First-principles data

crystal	symmetry	system	method	volume [Å^3/atom]	measured
Ti-V-Cr compound TiVCr4	F-43m	-	MACE-MPA-0 (machine-learned potential)	13.1	-
Mg2Ge4S3Se3	Cm	-	r²SCAN	21.1	-
TlSbSe2	P-1	-	r²SCAN+rVV10	29.4	TlSbSe2 (Cmmm): volume = 28.21 Å³/atom (diffraction)
AlInSbBi	Pmm2	-2.4% (010) biaxial strain	HSE	32.4	-
Mg-Pd-Cu compound MgPd2Cu	P4/mmm	-	OFR2	14.1	-
BaYZrPdAu	Cmcm	-	r²SCAN	29.1	-
Y-Mg-Pd-Au compound YMgPdAu	F-43m	-	r²SCAN	19.7	-
ordered PbGe0.5Sn0.5	R-3m	-	PET-MAD-S 1.6 (machine-learned potential)	35.3	-
sodium lithium molybdenum oxide (NaLi2MoO4)	P-42c	-	r²SCAN	12.4	-
CsCaPO4	P21/m	-	r²SCAN	17.2	-
Ti8CN4	R-3m	-	r²SCAN	11.7	-
HgGeSe	P3m1	-	r²SCAN+rVV10	27.3	-
Al3BP4	R3m	-	GGA-PBEsol	18.2	-
SrMnSi4O10	P4/ncc	-	r²SCAN+U	13.8	-
Cu2MnSiSe4	I-42m	-	r²SCAN+rVV10	21.4	-
hexagonal MnCoSi	-	-	r²SCAN	11.6	MnCoSi (Pnma): volume = 12.34 Å³/atom (diffraction)
Ti2CSe	P63/mmc	-	r²SCAN	13.4	-
CdI2-type HfSe2	-	ε_[11-20] = -1.6%, uniaxial	r²SCAN+rVV10	24.9	-
La-Cu-Ga-Al compound LaCu2GaAl	P4/nmm	-	r²SCAN	18.6	-
Sr-Pd-Pt-Sn compound Sr2Pd3PtSn4	P-4m2	-	r²SCAN	23.2	-
Sc2GeC	P63/mmc	-	r²SCAN	16.6	-
orthorhombic SiSe2	-	-	r²SCAN+rVV10	28.0	volume = 28.28 Å³/atom (diffraction)
copper zirconium nitride (CuZr2N3)	P63/mmc	-	r²SCAN	13.2	-
Ni-Pt-Cu-Al compound Ni2PtCu4Al3	P3m1	external pressure of 4 GPa	SG4	13.4	-